Q: What does r2SCAN give for Ca(HF)(AsF6)2 (space group P2_1/c)?
A: The magnitude of e²qQ/h at the H site is 0.295 MHz and the highest H NQR frequency is 0.222 MHz.

Q: What does LDA give for rock-salt SnSe (space group Fm-3m)?
A: The average volume per atom is 26 Å3/atom.
When SnSe (Fm-3m) is measured, the volume is 27.27 Å³/atom (diffraction).

Q: What does r2SCAN give for a self-trapped electron in In3AlO6 (space group R-3) (remark: no self-trapped carrier was found)?
A: The energy gain upon self-trapping is 0.00 eV.

Task: estimate the r2SCAN+rVV10 result for NiPtAl12 (space group P-1).
Answer: average volume per atom 15 Å3/atom

Task: estimate the r2SCAN result for the (20-1) surface of Sr8CeZr7O24 (space group P-1).
Answer: surface energy γ 1.2 J/m²

Task: estimate the r2SCAN result for Sr2Pd4Ge3As (space group P-4m2).
Answer: As 4s electron count per atom (filled states) 1.7, normalized first moment of the occupied As 4s projected density of states about E_F -11.24 eV, As 4p electron count per atom (filled states) 3.8 and normalized first moment of the occupied As 4p projected density of states about E_F -3.47 eV

Q: What does r2SCAN give for MgPd6Al8 (space group R-3)?
A: The C_abs/V of a small sphere in water (400–700 nm) is 23 μm²/μm³ and the C_abs/V of a small sphere in water (700–1350 nm) is 7.9 μm²/μm³.

Q: What does r2SCAN+U+rVV10 give for RbCoFe2Br8 (space group P1)?
A: The m*_h (∥ [1−10]) is 3.3 mₑ and the m*_h (∥ [110]) is 35 mₑ.